Calculated properties

Mn$_{3}$SnC [Pm-3m, no. 221] was studied in r²SCAN, where its convex hull distance ΔE$_{hull}$ equals 0.0 meV atom⁻¹, its E$_{coh}$ equals 4.21 eV per atom, its density of states at the Fermi level equals 0.77 per eV per atom, its Sommerfeld parameter γ from the bare DOS at E$_{F}$ equals 9.05 mJ/(mol K²), its mass per unit volume equals 7.16 g/cc and its ΔH$_{f}$ (incl. SOC) equals -0.093 eV per atom.

Within r²SCAN+rVV10, BaAu$_{2}$GeSe$_{2}$S$_{2}$ [C2, no. 5] is found to have a C$_{V}$ at 50 K of 86.4 J/(mol K), a C$_{V}$ at 100 K of 135.2 J/(mol K), a C$_{V}$ at 200 K of 175.2 J/(mol K), a C$_{V}$ at 298 K of 187.2 J/(mol K), a C$_{V}$ at 600 K of 196.0 J/(mol K) and a C$_{V}$ at 1000 K of 198.4 J/(mol K).

Within r²SCAN, Mg$_{2}$RhIn$_{3}$ [P6$_{3}$/mmc, no. 194] is found to have a convex hull distance ΔE$_{hull}$ of 158 meV atom⁻¹, an E$_{coh}$ of 2.86 eV per atom, a density of states at the Fermi level of 0.37 per eV per atom, a Sommerfeld parameter γ from the bare DOS at E$_{F}$ of 5.16 mJ/(mol K²) and a mass per unit volume of 6.53 g/cc.

Within r²SCAN, Ac$_{3}$InGa$_{5}$O$_{14}$ [P321, no. 150] is found to have a convex hull distance ΔE$_{hull}$ of 44 meV atom⁻¹, an E$_{coh}$ of 5.45 eV per atom, a density of states at the Fermi level of 0.45 per eV per atom, a Sommerfeld parameter γ from the bare DOS at E$_{F}$ of 24.6 mJ/(mol K²), a mass per unit volume of 7.01 g/cc and a ΔH$_{f}$ (incl. SOC) of -2.543 eV per atom.

TaCo$_{2}$B$_{4}$ [Immm, no. 71] was studied in r²SCAN, where its C$_{V}$ at 50 K equals 9.1 J/(mol K), its C$_{V}$ at 100 K equals 39.2 J/(mol K), its C$_{V}$ at 200 K equals 86.8 J/(mol K), its C$_{V}$ at 298 K equals 118.3 J/(mol K), its C$_{V}$ at 600 K equals 156.1 J/(mol K) and its C$_{V}$ at 1000 K equals 167.3 J/(mol K).

Within PBEsol+DMFT, the (001) surface of IrCo4 [I4/mmm] (8.5 Å film) is found to have an electronic heat capacity coefficient of 151.20 mJ/(mol K²).

Within r²SCAN, SrIn4Ga2 [Cmmm] is found to have a convex hull distance ΔE$_{hull}$ of 83 meV atom⁻¹, an E$_{coh}$ of 2.68 eV per atom, a density of states at the Fermi level of 0.47 per eV per atom, a Sommerfeld parameter γ from the bare DOS at E$_{F}$ of 7.77 mJ/(mol K²) and a mass per unit volume of 6.38 g/cc.

Within r²SCAN, HfNbCN [P4/mmm, no. 123] is found to have a lowest Γ-point phonon frequency excluding acoustic modes (imaginary reported as negative) of 171.4 cm-1, a linear CTE α$_{avg}$ (300 K) of 6.189 ppm/°C, an in-plane (⊥ c) coefficient of linear thermal expansion at 300 K of 6.125 ppm/°C, a c-axis coefficient of thermal expansion (CTE) at 300 K of 6.318 ppm/°C, a mode-averaged Grüneisen parameter at T = 300 K of 1.936 and an isobaric heat capacity at 300 K of 78.72 J/(mol K).

V$_{6}$RuSi [Pm-3, no. 200] was studied in r²SCAN, where its convex hull distance ΔE$_{hull}$ equals 33 meV atom⁻¹, its E$_{coh}$ equals 5.27 eV per atom, its density of states at the Fermi level equals 0.76 per eV per atom, its Sommerfeld parameter γ from the bare DOS at E$_{F}$ equals 14.32 mJ/(mol K²) and its mass per unit volume equals 6.91 g/cc.

Y$_{2}$Ti$_{2}$O$_{5}$Te$_{2}$ [I4/mmm, no. 139] was studied in r²SCAN+rVV10, where its lattice vibrational entropy at 50 K equals 25 J/(mol K), its lattice vibrational entropy at 100 K equals 82 J/(mol K), its lattice vibrational entropy at 200 K equals 191 J/(mol K), its lattice vibrational entropy at 298 K equals 276 J/(mol K), its lattice vibrational entropy at 600 K equals 450 J/(mol K) and its lattice vibrational entropy at 1000 K equals 585 J/(mol K).

Within r²SCAN, Sc4Ti3O12 [P1] is found to have a C$_{V}$ at 50 K of 30 J/(mol K), a C$_{V}$ at 100 K of 114 J/(mol K), a C$_{V}$ at 200 K of 268 J/(mol K), a C$_{V}$ at 298 K of 352 J/(mol K), a C$_{V}$ at 600 K of 437 J/(mol K) and a C$_{V}$ at 1000 K of 460 J/(mol K).

Zr$_{4}$NiP [P4/mcc, no. 124] was studied in PBEsol+DMFT, where its electronic heat capacity coefficient equals 12.738 mJ/(mol K²).

ZrIr$_{2}$Co [C2/m, no. 12] was studied in PBEsol+DMFT, where its electronic heat capacity coefficient equals 10.944 mJ/(mol K²).

Within r²SCAN+rVV10, KMgAs [P4/nmm, no. 129] is found to have a C$_{V}$ at 50 K of 23.1 J/(mol K), a C$_{V}$ at 100 K of 48.6 J/(mol K), a C$_{V}$ at 200 K of 66.0 J/(mol K), a C$_{V}$ at 298 K of 70.5 J/(mol K), a C$_{V}$ at 600 K of 73.8 J/(mol K) and a C$_{V}$ at 1000 K of 74.4 J/(mol K).

Within r²SCAN, Ti$_{6}$IrGe$_{2}$ [P-62m, no. 189] is found to have a convex hull distance ΔE$_{hull}$ of 67 meV atom⁻¹, an E$_{coh}$ of 5.42 eV per atom, a density of states at the Fermi level of 0.57 per eV per atom, a Sommerfeld parameter γ from the bare DOS at E$_{F}$ of 12.06 mJ/(mol K²), a mass per unit volume of 7.03 g/cc and a ΔH$_{f}$ (incl. SOC) of -0.648 eV per atom.

La$_{10}$Sn$_{3}$Bi$_{3}$ [P-62m, no. 189] was studied in r²SCAN, where its convex hull distance ΔE$_{hull}$ equals 3 meV atom⁻¹, its E$_{coh}$ equals 4.42 eV per atom, its density of states at the Fermi level equals 0.59 per eV per atom, its Sommerfeld parameter γ from the bare DOS at E$_{F}$ equals 22.4 mJ/(mol K²), its mass per unit volume equals 7.08 g/cc and its ΔH$_{f}$ (incl. SOC) equals -0.910 eV per atom.

Sc$_{5}$Rh$_{6}$Cu [Immm, no. 71] was studied in r²SCAN, where its convex hull distance ΔE$_{hull}$ equals 0.0 meV atom⁻¹, its E$_{coh}$ equals 5.64 eV per atom, its density of states at the Fermi level equals 0.30 per eV per atom, its Sommerfeld parameter γ from the bare DOS at E$_{F}$ equals 8.6 mJ/(mol K²) and its mass per unit volume equals 7.94 g/cc.

Within r²SCAN, CaCoNiB2 [I-4m2] is found to have a convex hull distance ΔE$_{hull}$ of 48 meV atom⁻¹, an E$_{coh}$ of 5.10 eV per atom, a density of states at the Fermi level of 0.33 per eV per atom, a Sommerfeld parameter γ from the bare DOS at E$_{F}$ of 3.85 mJ/(mol K²) and a mass per unit volume of 4.86 g/cc.

Within r²SCAN+rVV10, Mn2NbSe6 [C2/m] is found to have a C$_{V}$ at 50 K of 76.5 J/(mol K), a C$_{V}$ at 100 K of 152.1 J/(mol K), a C$_{V}$ at 200 K of 200.7 J/(mol K), a C$_{V}$ at 298 K of 213.3 J/(mol K), a C$_{V}$ at 600 K of 221.4 J/(mol K) and a C$_{V}$ at 1000 K of 223.2 J/(mol K).

Within r²SCAN, Mg$_{2}$GaAl$_{2}$ [Cmmm, no. 65] is found to have a convex hull distance ΔE$_{hull}$ of 79 meV atom⁻¹, an E$_{coh}$ of 2.70 eV per atom, a density of states at the Fermi level of 0.35 per eV per atom, a Sommerfeld parameter γ from the bare DOS at E$_{F}$ of 4.15 mJ/(mol K²) and a mass per unit volume of 3.10 g/cc.

zinc-blende CoN (at 12 gigapascals) was studied in PBEsol+DMFT, where its electronic heat capacity coefficient equals 4.682 mJ/(mol K²).

Within r²SCAN, Mn2PtGe [P4/mmm] is found to have a convex hull distance ΔE$_{hull}$ of 10 meV atom⁻¹, an E$_{coh}$ of 4.45 eV per atom, a density of states at the Fermi level of 0.42 per eV per atom, a Sommerfeld parameter γ from the bare DOS at E$_{F}$ of 3.96 mJ/(mol K²), a mass per unit volume of 10.63 g/cc and a ΔH$_{f}$ (incl. SOC) of -0.435 eV per atom.

Within r²SCAN, harmonic, at constant volume, NdZrIr [Pnma, no. 62] is found to have a harmonic phonon specific heat C$_{ph}$ at 298 K using the r2SCAN functional of 72.6 J/(mol K).

Within r²SCAN+U, Ba$_{3}$CoSn$_{2}$O$_{9}$ [P-3m1, no. 164] is found to have a C$_{V}$ at 50 K of 60 J/(mol K), a C$_{V}$ at 100 K of 158 J/(mol K), a C$_{V}$ at 200 K of 267 J/(mol K), a C$_{V}$ at 298 K of 314 J/(mol K), a C$_{V}$ at 600 K of 357 J/(mol K) and a C$_{V}$ at 1000 K of 368 J/(mol K).

Within PET-OMAD-S (machine-learned potential), orthorhombic InS is found to have a linear CTE α$_{avg}$ (300 K) of 15.09 ppm/°C, a mode-averaged Grüneisen parameter at T = 300 K of 0.667, an isobaric heat capacity at 300 K of 47.00 J/(mol K) and an entropy at 298.15 K of 71.32 J/(mol K). In experiments on it, the heat capacity is 48.1 J/(mol K) (298 K) and the standard entropy is 67 J/(mol K) (298.15 K).

Within r²SCAN, harmonic, BN [F-43m] is found to have an ω$_{upper}$/ω$_{lower}$ of the lowest phonon gap (r2SCAN, 1 if none) of 1, a vibrational zero-point energy at the r²SCAN level of 159.4 meV atom⁻¹ and a vibrational entropy S$_{vib}$ at 298 K (r2SCAN) of 6.4 J/(mol K). Experiment gives BN (phase not stated) a standard entropy of 14.81 J/(mol K) (298.15 K).

Within PBEsol+DMFT, CaPd3B [P4mm] is found to have an electronic heat capacity coefficient of 4.200 mJ/(mol K²).

Within r²SCAN, Sr$_{3}$AgPtO$_{6}$ [R-3c, no. 167] is found to have a convex hull distance ΔE$_{hull}$ of 0.0 meV atom⁻¹, an E$_{coh}$ of 4.80 eV per atom, a density of states at the Fermi level of 0.34 per eV per atom, a Sommerfeld parameter γ from the bare DOS at E$_{F}$ of 8.9 mJ/(mol K²), a mass per unit volume of 7.01 g/cc and a ΔH$_{f}$ (incl. SOC) of -1.996 eV per atom.

Within r²SCAN, Sc$_{2}$RhAu$_{6}$ [C2/m, no. 12] is found to have a convex hull distance ΔE$_{hull}$ of 45 meV atom⁻¹, an E$_{coh}$ of 4.38 eV per atom, a density of states at the Fermi level of 0.32 per eV per atom, a Sommerfeld parameter γ from the bare DOS at E$_{F}$ of 6.75 mJ/(mol K²), a mass per unit volume of 14.57 g/cc and a ΔH$_{f}$ (incl. SOC) of -0.616 eV per atom.

Within PBEsol+SOC, PtSbS [P2$_{1}$3, no. 198] is found to have a superconducting energy gap of 0.35 meV, a relative spread of the superconducting gap of 54 %, a London penetration depth λ$_{L}$ of 91 nm, a ξ of 130 nm, a renormalized Sommerfeld coefficient γ$_{0}$(1 + λ$_{ep}$) of 5.6 mJ/(K² mol of formula units) and a density of states at the Fermi level for both spins of 0.50 per eV per atom. In the lab, PtSbS (P213) shows a Sommerfeld coefficient of 4.23 mJ/(mol K²) (from 2 to 4.5 K, from the heat capacity, on a polycrystal).

MgRuNi$_{2}$C [P4/mmm, no. 123] was studied in PBEsol+DMFT, where its electronic heat capacity coefficient equals 2.670 mJ/(mol K²).

ScAu$_{4}$Si$_{2}$ [Cmmm, no. 65] was studied in r²SCAN, where its convex hull distance ΔE$_{hull}$ equals 80 meV atom⁻¹, its E$_{coh}$ equals 4.20 eV per atom, its density of states at the Fermi level equals 0.30 per eV per atom, its Sommerfeld parameter γ from the bare DOS at E$_{F}$ equals 4.97 mJ/(mol K²), its mass per unit volume equals 11.97 g/cc and its ΔH$_{f}$ (incl. SOC) equals -0.354 eV per atom.